PBEsol with the coupling to phonons run on Ra2Pt (Fd-3m) finished: Sommerfeld coefficient γ = 6.99 mJ/(mol K²)
PBE run on SmTe₂ (samarium ditelluride) (I4/mmm) finished: density = 7.36 g/cm³, energy above competing phases = 46 meV/atom, states at Fermi level = 0.20 per eV per atom
PET-OMAD-S (machine-learned potential) run on O3-NaRhO₂ finished: bulk modulus = 124 GPa
HSE06 run on SrSn(PO₄)₂ (C2/c) finished: magnetic moment = 0.0 μB per atom
HSEsol run on CaCuScS₃ (P2₁/m) finished: formation energy = -1.8 eV per atom
r2SCANh run on Lu₂MgHfO₆ (P2₁/c) finished: calculated band gap = 6.6 eV
r2SCAN run on CaMgPt₂O₆ (C2/m) finished: density = 6.97 g/cm³, energy above competing phases = 26 meV/atom, cohesive energy = 4.90 eV/atom
r2SCAN+rVV10 run on KTlPbO₂ (C2/m) finished: bulk modulus = 34 GPa
PBE run on AgAl (Pmmn) finished: volume = 17 Å³ per atom; vs experimental value: AgAl (R-3m): volume 17.18 Å³/atom (diffraction)
HSE06 run on SrIBr (strontium bromide iodide) (Pnma) finished: calculated least direct gap = 4.57 eV; vs experimental value: optical gap 5.7 eV (78 K)
r2SCAN run on Re₂Al₃Si (P4mm) finished: density = 9.59 g/cm³, cohesive energy = 5.48 eV/atom, states at Fermi level = 0.593 per eV per atom
PBE-D3(BJ) run on SiGeO₄ with the LAU topology at 258 K and 3 bar finished: energy above the quartz form = 17.8 kJ/mol per T